Calculated properties

VRhPt in C2/m | DFT-r2SCAN | largest spin moment within a sphere 0.78 μB
ZrMn3Zn9 in C2/m | DFT-r2SCAN | largest spin moment within a sphere 3.62 μB
MgMn6Sn6 in P6/mmm | DFT-r2SCAN | largest spin moment within a sphere 3.68 μB | best other order less best altermagnet -93 meV per magnetic atom [measured: ordered moment = 2.29 μB (single crystal, for Mn, 5 K, single-crystal neutron diffraction)]
RbGd2CuS4 in Cmcm | DFT-r2SCAN | largest spin moment within a sphere 6.95 μB | best other order less best altermagnet -3.5 meV per magnetic atom